With r²SCAN, we obtain for AgBa$_2$Sr (space group P2$_1$2$_1$2$_1$) a volume of 48.2 Å³/atom.
With HSE, we obtain for Ag$_2$RbTe$_2$Tl (space group P$\bar{3}$m1) (P-3m1 order with 25% unlike pairs) a volume of 33.0 Å³/atom.
With optB88-vdW, we obtain for GeSSe (space group Cc) a volume of 25.8 Å³/atom.
With r²SCAN, we obtain for BeCdSe$_2$ (space group Pmc2$_1$) a volume of 22.4 Å³/atom.
Measurements on CoGaLa3S7 (P63) find a volume of 22.42 Å³/atom (173 K, diffraction). With r²SCAN, we obtain for CoGaLa$_3$S$_7$ (space group P6$_3$) a volume of 22.8 Å³/atom.
Calculations on Au$_3$Ge$_4$PdY$_2$ (space group P$\bar{4}$m2) with r²SCAN yield a volume of 19.6 Å³/atom.
With PBEsol+D3, we obtain for Ag$_2$AsGaSe$_4$ (space group I$\bar{4}$) a volume of 25.9 Å³/atom.
With r²SCAN+rVV10, we obtain for Ga2Sn2O3 (space group P-3) a volume of 17.1 Å³/atom.
Calculations on PmHICl (space group R3m) with r²SCAN+rVV10 yield a volume of 24.4 Å³/atom.
With DFT-LDA, we obtain for Mg2SeS (space group P-4m2) a volume of 24.0 Å³/atom.
With B3LYP, we obtain for AlAs$_5$GaIn$_2$Sb (space group Cm) a volume of 28.3 Å³/atom.
Calculations on CrVW$_6$ (space group Pmmm) (1 + 1 superlattice) with r²SCAN yield a volume of 15.1 Å³/atom.
Calculations on La$_2$NiOsRu$_2$ (space group C2/m) with optPBE-vdW yield a volume of 18.8 Å³/atom.
Calculations on F$_6$NO$_2$P (space group Cmmm) (at 2 GPa) with HSE06+D3 yield a volume of 11.1 Å³/atom.
With r²SCAN, we obtain for Ag$_2$HfO$_5$Si (space group Cmcm) a volume of 12.8 Å³/atom.
Calculations on Ga$_3$S$_4$ (space group P1) with r²SCAN+rVV10 yield a volume of 21.8 Å³/atom.